Computed values

Compound, Symmetry, Case, Functional, Remark, Result, observed
CuRuSeTe, No. 160, -, PET-OMat-S (machine-learned potential), -, volume per atom 19 A^3/atom, -
KSbH2, C2, -, r2SCAN+rVV10, -, E_f -0.2 eV atom⁻¹, -
ScInSi2Se6, No. 146, -, r2SCAN+rVV10, -, net magnetic moment μ 0.0 μ_B/atom, -
KLi3Br4, Pm-3m, -, PBEsol, -, direction-averaged optical dielectric constant 3.179; long-wavelength refractive index n_∞ averaged over polarisation directions 1.783; extraordinary minus ordinary refractive index 0.000, -
K2Pt3S4, No. 70, -, r2SCAN, -, volume per atom 24 A^3/atom, -
hexagonal gallium nitride, -, 12 GPa, PBEsol, -, relative change in volume ΔV/V_0 -5.473 %, -
RbSbO3, No. 148, -, r2SCAN+rVV10, -, E_f -1.8 eV atom⁻¹, -
Tb2Mg3Si3O12, No. 45, -, "r2SCAN, of the electrons alone, at long wavelengths", -, refractive index n 1.784; n_max − n_min 0.020, -
B2 BePd, -, -, PBE, -, N(E) within ~0.2 eV of E_F 0.403 states/eV per atom; average Fermi velocity 6.016 10⁵ m/s, -
NaInS2, R-3m, -, PBEsol, without LO-TO splitting, highest Γ-point phonon frequency 284 cm^-1, "NaInS2 (rhombohedral layered, R-3m): highest zone-centre phonon = 293 cm⁻¹ (film, 300 K, Raman)"
RbCuH2, C2/c, -, r2SCAN, -, E_f -0.2 eV atom⁻¹, -
Na3PO4 (trisodium phosphate), No. 31, -, r2SCAN, -, "highest piezoelectric coupling k² for thickness-longitudinal vibration 9.9 %; largest d_33 over all crystal orientations 12.8 pC/N; maximum longitudinal piezoelectric stress coefficient 0.63 C/m2; largest thin-film transverse piezoelectric coefficient e31,f 0.62 C/m2; maximum longitudinal piezoelectric voltage coefficient 238.4 mV m/N; maximum energy harvesting figure of merit e31,f²/ε 8.4 GPa", -
YMgNiAl3, Cmcm, -, r2SCAN, -, 300 K resistivity of 8-nm-wide square nanowires calculated with the r²SCAN functional 16.5 μΩ·cm, -
YOI (yttrium oxyiodide), No. 129, "atomically thin sheet, layer number N = 1", vdW-DF-C09, -, cleavage energy E_cl 0.3 J m-2, -
EuB2O3F2, P321, -, r2SCAN, -, E_f -3.1 eV atom⁻¹, -
(PHClF)(PClF2), No. 1, -, r2SCAN+D4, -, E_f -1.5 eV atom⁻¹, -
GeBiSbTe4, R3m, "sheet, 2 layers", rev-vdW-DF2, -, cleavage energy E_cl 0.4 J m-2, -
ZrV2O6I2, No. 164, -, HSE06, -, calculated minimum direct band gap 2.86 eV, -
α-MoB2, P6/mmm, -, PET-MAD-S 1.6 (machine-learned potential), -, frequency of the lowest Γ-point optical mode (negative values denote imaginary frequencies) 312.8 cm^-1, -
RbScTe2, No. 166, -, phonons at Γ and the response to a field (r2SCAN+rVV10), -, DC dielectric constant specified in the AMSET settings 13.4; effective phonon energy for polar optical scattering 24 meV, -
Si2GeSn, No. 115, +1% equibiaxial strain in (001), WC, -, total energy per atom referenced to zero strain 1.816 meV atom⁻¹; direction-averaged in-plane stress σ_ip (positive for tension) 1.161 GPa, -
HfTiN2, P-6m2, -, PET-OMAD-S (machine-learned potential), -, frequency of the lowest Γ-point optical mode (negative values denote imaginary frequencies) 184.2 cm^-1, -
CsAgTiSe3, No. 63, -, r2SCAN+rVV10, -, E_f -1.0 eV atom⁻¹, -
FeRh3, Cmmm, -, r2SCAN, -, net magnetic moment μ 0.0 μ_B/atom, -